DFT results

1. titanium vanadium molybdenum carbide TiVMoC2 in R3m: r2SCAN cell volume per atom 11 Å³ per atom
2. LiCaCl3 in R-3c: r2SCAN+rVV10 ρ_calc 2.06 g/cm³, decomposition energy ΔE_d (compound minus competing phases) 46 meV/atom, cohesive energy E_c 4.04 eV per atom
3. BiIrOS2 in Pnma: r2SCAN+D4 ρ_calc 9.14 g/cm³, decomposition energy ΔE_d (compound minus competing phases) 126 meV/atom
4. Ba-Pb compound Ba3Pb5 in Cmcm: PBE cell volume per atom 38 Å³ per atom; vs experiment: volume 35.91 Å³/atom (diffraction)
5. B8PN7 in P3m1: GFN1-xTB (tight binding) cell volume per atom 7 Å³ per atom
6. CdRuAs2 in R3m: r2SCAN+rVV10 density of electronic states g(E) within roughly 0.2 eV on either side of the Fermi level 0.809 states/eV per atom, Fermi-surface average of v_F 3.634 10⁵ m/s
7. zinc-blende ZnS, under uniaxial strain of -2.4% in the [111] direction: PBEsol strain energy 4.494 meV/atom, uniaxial stress (tension positive) -2.898 GPa
8. Rb2O2 (rubidium peroxide) in Immm: r2SCAN+rVV10 with independent particles and HSE06's gap, at 589 nm birefringence at 589 nm (if below the direct band gap) 0.132, refractive index at 589 nm (for photon energies below the direct gap) 1.64
9. magnesium manganese oxide Mg4MnO5 in I4/m: r2SCAN largest local moment 4.12 Bohr magnetons, net magnetization 0.00 T, energy advantage of parallel spin alignment over the best alternative arrangement -36 meV per magnetic atom
10. KFeSeS in C2/m: r2SCAN electron effective mass for density of states calculations 7.683 m_e, minimum directional electron effective mass 2.758 m_e, electron effective mass in the heaviest direction 21.159 m_e, CB to CB+1 separation ΔE at the CBM k-point 0.03 eV, m*_DOS,h 2.299 m_e, lowest hole effective mass in any crystal direction 0.824 m_e
11. strontium platinum hydride Sr2Pt2H in Pmmn: r2SCAN formation energy per atom -0.7 eV per atom
12. Co3Si in P63/mmc, (0001) surface, 3.9 Å film: PBEsol surface energy γ 2.5 J/m^2
13. silver scandium oxide AgScO2 in P6_3/mmc, in the AgGaO2 lattice: r2SCAN electron band mass 0.56 m_e
14. cadmium zinc sulfide CdZn2S3 in I-4m2: PET-OMAD-S (machine-learned potential) directionally averaged lattice thermal conductivity κ_L at 300 K 13.99 W/mK, in-plane (⊥ c) lattice thermal conductivity at 300 K 15.31 W/mK, average lattice thermal conductivity of the isotopically pure crystal at 300 K 14.96 W/mK
15. La-Au-Sn compound LaAuSn in P6_3mc: r2SCAN+D3(BJ)-ATM (remark: doubtful) density of electronic states g(E) within roughly 0.2 eV on either side of the Fermi level 0.120 states/eV per atom
16. γ-magnesium hydride: a symmetry test for piezoelectricity maximum piezoelectric energy-harvesting FOM (e31,f)²/(ε_0ε_r) 0.0 GPa, hydrostatic piezoelectric coefficient d_h 0.0 pC/N, largest shear piezoelectric strain constant 0.0 pC/N, maximum thickness-shear electromechanical coupling coefficient k² 0.0 %